Calculations on CaSn [Cmcm] with r²SCAN yield a permittivity at 633 nm (ε1) of 4.2 and a permittivity at 633 nm (ε2) of 23. Calculations on the GdB₆/GaN (0001) metal-semiconductor junction with r²SCAN yield an interface energy of 1.43 J/m². Calculations on Sn₃Te₄(011̄2) [R3̄m] (terminated by a half-occupied layer of Te over Sn, a half-occupied layer of Te and Sn) with r2SCAN+rVV10 yield a surface energy of 0.46 J/m2. Calculations on Lu₂BiPO₈ [C2] with HISS yield a computed smallest direct gap of 4.062 eV. With r2SCAN+rVV10, we obtain for Sr₈As₅Br [I4̄] an electrons per atom (filled shells, As 4s) of 1.8, a band centre from the valence band top (filled shells, As 4s) of -9.17 eV, an electrons per atom (filled shells, As 4p) of 5.0, a band centre from the valence band top (filled shells, As 4p) of -1.11 eV, an electrons per atom (filled shells, Br 4p) of 5.7 and a band centre from the valence band top (filled shells, Br 4p) of -5.21 eV. Calculations on Li on Zn's site in Zn(NH3)CO3 [Pna21] with r2SCAN+rVV10 with HSE06 band edges (remark: further charges may be stable) yield a transition level above valence band (0/-1) of 2.16 eV and a transition level below conduction band (0/-1) of 3.64 eV. Calculations on Sc₃Zr₂TiCo₆ [Cmmm] with PBEsol yield a net moment of 0.23 μB/atom. Calculations on BaCa₃Te₄ [P6₃/mmc] with r2SCAN+rVV10 yield a field gradient Vzz (Ba) of -7.88 ×10²¹ V/m², a field gradient's asymmetry (Ba) of 0.00, a quadrupole coupling size (Ba) of 44.9 MHz and a highest NQR line (Ba) of 22.5 MHz. Calculations on RbHf2Cl6 [P-31m] with PBEsol yield a volume of 27.9 Å³/atom. Calculations on monoclinic Li₂SnO₃ [C2/c] with G0W0@r2SCAN, before the exciton yield a computed band gap by G0W0, before the exciton of 6.03 eV. With r²SCAN, we obtain for monoclinic Na4P4O12·4H2O [P21/c] an electrons per atom (filled shells, H 1s) of 0.4, a band centre from the valence band top (filled shells, H 1s) of -5.95 eV, an electrons per atom (filled shells, P 3p) of 1.2, a band centre from the valence band top (filled shells, P 3p) of -5.11 eV, an electrons per atom (filled shells, O 2p) of 5.0 and a band centre from the valence band top (filled shells, O 2p) of -2.43 eV. With r²SCAN, we obtain for PrTaO₄ [P2₁/c] (for T = 300 K) a cubic forces at classical thermal displacements percent of harmonic of 14, a four phonon percent of heat carrying phonons scattering of 11 and a tunnelling percent of conductivity of 18. Calculations on stannite Cu₂BeSnS₄ with HSE06+SOC yield a undoped conductivity over relaxation time (a, 600 K) of 7.4e-05 ×10¹⁸ per Ω m s, a undoped conductivity over relaxation time (a, 900 K) of 0.0066 ×10¹⁸ per Ω m s, a undoped conductivity over relaxation time (c, 600 K) of 4.2e-05 ×10¹⁸ per Ω m s and a undoped conductivity over relaxation time (c, 900 K) of 0.0032 ×10¹⁸ per Ω m s. With r2SCAN+U shifted to the HSE06 gap, we obtain for LiCuMnCl6 [P42nm] a computed onset above band gap of 0.09 eV, an onset of direct absorption at 10 per μm of 2.24 eV, a direct absorption at 589 nm of 0.00 per μm and an efficiency of an ideal solar cell 0.5 μm thick by direct absorption of 16.8 %. In experiments on Ca3NBi (Pm-3m) at ambient pressure, the volume is 23.36 Å³/atom (diffraction). With PET-OMAD-S (machine-learned potential), we obtain for antiperovskite Ca₃NBi (P = 2 GPa) a volume of 22.0 Å³/atom. With r2SCAN+U, we obtain for MgMnTeO₆ [P312] a vibrational free energy (50 K) of 79 meV/atom, a vibrational free energy (100 K) of 78 meV/atom, a vibrational free energy (200 K) of 73 meV/atom, a vibrational free energy (298 K) of 61 meV/atom, a vibrational free energy (600 K) of -10 meV/atom and a vibrational free energy (1000 K) of -156 meV/atom.